| Formula | Space group | System | Method | Remark | Result | observed |
|---|---|---|---|---|---|---|
| CsCuS | Cmcm | - | HSE | - | volume per atom 39.1 A^3/atom | - |
| Nb<sub>4</sub>Si<sub>2</sub>CN | P-3m1 | - | r²SCAN | - | elastic stiffness constant C<sub>33</sub> 339.3 GPa; elastic stiffness constant C<sub>44</sub> 187.7 GPa; isotropic Poisson ratio (VRH) 0.299; isotropic aggregate V<sub>P</sub> 7.195 km s⁻¹; v<sub>t</sub> (polycrystal) 3.855 km s⁻¹; elastic Debye temperature θ<sub>D</sub> 534.1 K | - |
| Li<sub>3</sub>Ni<sub>5</sub>Si<sub>2</sub> | R-3m | - | r²SCAN | - | highest magnetic moment on any atom 0.33 Bohr magnetons; magnetization 0.15 T; abs((N_↑ − N_↓)/(N_↑ + N_↓)) at E<sub>F</sub> 21 %; E(lowest non-FM order) − E(FM) 8.8 meV per magnetic atom | - |
| lithium manganese(III) oxide | P2<sub>1</sub>/c | - | r²SCAN | - | highest magnetic moment on any atom 3.21 Bohr magnetons; magnetization 0.00 T; E(lowest non-FM order) − E(FM) -44.7 meV per magnetic atom | LiMnO2 (Pmmn): ordered moment 3.69 μB (for Mn, 11 K, neutron powder diffraction) |
| O1-NiO2 | P-3m1 | sheet, 4 layers | DFT-LDA | - | cleavage energy E<sub>cl</sub> 0.31 J m-2 | - |
| rock-salt YBi | Fm-3m | - | GGA-PBEsol | doubtful: the k-mesh, or the interpolation on it, may be too coarse | average linear thermal expansion coefficient at 300 K 11.34 ×10⁻⁶ K⁻¹; average Grüneisen parameter at 300 K 1.525 | - |
| MgBe2O3 | Pbcn | - | r²SCAN | - | enthalpy of formation -2.91 eV atom⁻¹ | - |
| Tl(IO3)3 | R-3 | - | an optimally tuned hybrid (PBE-based, with a spin-orbit correction) | - | computed E<sub>g</sub>^dir − E<sub>g</sub> (optimally tuned hybrid) 0.04 eV | - |
| Nb<sub>4</sub>CN<sub>3</sub> | Pm-3m | - | GGA-PBE | - | volume per atom 11.0 A^3/atom | - |
| KBa2IO6 | Fm-3m | - | r²SCAN | - | ρ<sub>calc</sub> 5.54 g/cm³; ΔE vs. competing phases 17 meV per atom; atomization energy per atom 4.24 eV atom⁻¹ | - |
| LiMnP | P4<sub>2</sub>22 | - | r²SCAN | - | enthalpy of formation -0.74 eV atom⁻¹ | - |
| Lu<sub>2</sub>RhIr | Fm-3m | - | r²SCAN | - | magnetic moment 0.00 μB per atom | - |
| Cu<sub>2</sub>GaAlS<sub>4</sub> | I-4 | - | r²SCAN+rVV10 | - | magnetic moment 0.00 μB per atom | - |
| Li<sub>2</sub>CuSn | F-43m | - | GGA-PBEsol | - | lattice parameter along the a axis 6.210 angstrom; ρ<sub>calc</sub> 5.439 g/cm³; average nearest-neighbor distance 2.689 angstrom | a = 6.282 Å (powder X-ray diffraction) |
| NaCl-type strontium sulphide | - | +1.5% equibiaxial strain in (111) | GW (G₀W₀@PBE) | - | computed smallest valence-to-conduction band gap at the same k-point 4.484 eV | unstrained SrS (NaCl type, Fm-3m): smallest direct gap 4.83 eV (single crystal, 2 K, direct gap at X point) |
| cubic double perovskite Sr<sub>2</sub>MnTeO<sub>6</sub> | - | - | r²SCAN | - | magnetic moment 0.00 μB per atom | - |